rutile SnO2, N substitutional on O by PBE0 (remark: N_O(+4) may not be converged; the host may rearrange around N_O(+4)) → metastable transition level above valence band (+4/+3) 1.41 eV
Ti2ZnGe3 [Amm2] by r2SCAN meta-GGA → density 6.69 g/cm³, energy above competing phases 46 meV/atom, cohesive energy 4.14 eV/atom, states at Fermi level 0.47 per eV per atom
Zr2Ni3As3 [Pnma] by r2SCAN meta-GGA → nearest neighbours (Ni–As) 2.30 Å, nearest neighbours (Zr–As) 2.70 Å
C8H6CdClN3O3S [P21] by r²SCAN and r²SCAN+rVV10 → largest Pockels coefficient 0.82 pm/V, largest n3r 3.64 pm/V, largest n3r over the permittivity along the field 0.87 pm/V
amorphous Ge0.13Se0.87 by r²SCAN with HSE06's shift (remark: a learned potential made the glass) → refractive index at 1550 nm 2.506
LiMnBO3 [P-6] by r²SCAN+U → energy above hull 0.0 meV/atom, density 3.32 g/cm³
Ba2CuAsO [P21/m] by r²SCAN with spin–orbit coupling → valence spin splitting 0.00 meV, valence spin splitting coefficient α 0.00 eV Å, conduction spin splitting 0.00 meV, conduction spin splitting coefficient α 0.00 eV Å
CoSO4 [P3121] by r²SCAN+U → energy above hull 42 meV/atom, density 3.25 g/cm³; vs measured: CoSO4 (phase not stated): density = 3.71 g/cm³ (298 K)
BaY(PO4)2 [C2/m] by HSE06 hybrid DFT → electronic permittivity 3.52, refractive index 1.88, birefringence 0.734, reflectance below the gap 0.093, electronic polarisability 20.8 Å³ per formula unit
Y4Mg3Ru2 [P2/m] by r2SCAN meta-GGA → mean Bader basin volume (Y) 20.5 Å³, mean Bader basin volume (Mg) 23.4 Å³, mean Bader basin volume (Ru) 36.7 Å³
C10H13NaO9 [P-1] by r²SCAN+rVV10 → electron density of states mass 13 m_e, effective density of conduction states at 300 K 1.2e+21 per cm³, distance to the next conduction band 0.00 eV, hole mass 9.6 m_e, hole density of states mass 9.8 m_e, effective density of valence states at 300 K 7.8e+20 per cm³
TiZn6 [R-3m] by r2SCAN meta-GGA → field gradient Vzz (Ti) -3.30 ×10²¹ V/m², field gradient's asymmetry (Ti) 0.00, quadrupole coupling size (Ti) 19.7 MHz, highest NQR line (Ti) 4.23 MHz
K2YbMgBi2 [P-4m2] by r²SCAN+rVV10 → rms displacement along one axis at 0 K (K) 0.070 Å, rms displacement along one axis at 0 K (Yb) 0.038 Å, rms displacement along one axis at 0 K (Mg) 0.065 Å, rms displacement along one axis at 0 K (Bi) 0.038 Å
TeSe2 [C2], under uniaxial strain of -1% in the [010] direction by r²SCAN+D3(BJ) (remark: without LO-TO splitting) → highest zone-center phonon frequency 199 cm-1
Ca2Mg2ThGe3O12 [I41/acd], O vacancy by r²SCAN, against HSE06's band edges → defect's donor level, below the conduction-band bottom 2.54 eV, defect's deepest level, from the nearer band edge 2.54 eV
BeMg3Se2Te2 [Pmm2] by DFT (PBEsol) (remark: without LO-TO splitting) → highest zone-center phonon frequency 453 cm-1
Fe13Si2 [P-1] by r2SCAN meta-GGA → magnetisation 2.20 T, spin polarisation at Fermi level -21 %
La4RuSe3 [P2/c] by r²SCAN+rVV10 → states at the Fermi level 0.56 per eV per atom
Ru2NiAl3 [P4/mmm] by r2SCAN meta-GGA → lowest optical phonon at the zone centre (negative if imaginary) 127.2 cm⁻¹
BeCN2 [I-4m2], under uniaxial strain of -1% in the [001] direction by PET-OMat-S (machine-learned potential) → lowest optical phonon at the zone centre (negative if imaginary) 359.6 cm⁻¹
FeCuO [P4/nmm], nanosheet, 2 monolayers by HISS (remark: not the ground state) → theoretical band gap 0.0 eV
Ga2NSb [Pmc21], P = 2 GPa by DFT (PBEsol) (remark: without LO-TO splitting) → highest zone-center phonon frequency 572 cm-1
BeZnSn2As4 [I-4] by r2SCAN meta-GGA → electron mass (in the ab plane) 0.094 m_e, electron mass (along c) 0.13 m_e
YS [Fm-3m], at the lattice parameters of LaS by HSE06 hybrid DFT → bulk modulus 40 GPa; vs measured: unstrained YS (Fm-3m): bulk modulus = 96.9 GPa (single crystal, sound velocity at 30 MHz)
amorphous In0.66Zn0.16Ga0.11Sn0.07O1.46 by r²SCAN+rVV10 (remark: a learned potential made the glass; this method failed its lab check; its conductivities tend to be low) → Allen-Feldman thermal conductivity at 300 K 0.795 W/(m K), thermal diffusivity at 300 K 0.314 mm²/s
alpha-MgAgSb, Sn substitutional on Sb by r²SCAN with HSE06 band edges → transition level above valence band (0/-1) 0.00 eV, transition level below conduction band (0/-1) 0.29 eV
Li5Ni3Sn2O10 [P-1] by r²SCAN+U → other spins edge below the valence band top 0.62 eV, other spins edge above the conduction band bottom 2.18 eV
AgGa5Se8 [C2], 600 K by r2SCAN meta-GGA → median free path (heat carriers) 36 nm, median speed (heat carriers) 1.8 km/s, median lifetime (heat carriers) 17 ps
Rb2SnAs2S6 [P-3] by r²SCAN with spin–orbit coupling → r2SCAN gap with the coupling 1.22 eV
Ca2Cu15Zn2 [R-3m] by r2SCAN meta-GGA → electrons per atom (filled shells, Cu 3d) 9.8, band centre from the Fermi level (filled shells, Cu 3d) -3.12 eV, electrons per atom (filled shells, Zn 3d) 10, band centre from the Fermi level (filled shells, Zn 3d) -7.73 eV
SrRh6Ge3Si [P-6m2], Sb substitutional on Si, on 1 of 6 sublattice sites by r2SCAN meta-GGA → lattice constant a 7.185 Å, lattice constant c 3.840 Å, mean distance from the doped site to its 9 nearest neighbours 2.595 Å, change in volume per atom 1.131 %
Zr2NiP [P21/m], (10-1) surface, no spin by r2SCAN meta-GGA → work function 3.0 eV